Simulation summary

ordered Cd0.5Zn0.5Se (R3m); HSE06@PBE; calculated band gap 1.58 eV [measured: Cd0.5Zn0.5Se (alloy, F-43m): band gap = 2.1 eV (experimental value quoted from Adachi's 2009 compilation)]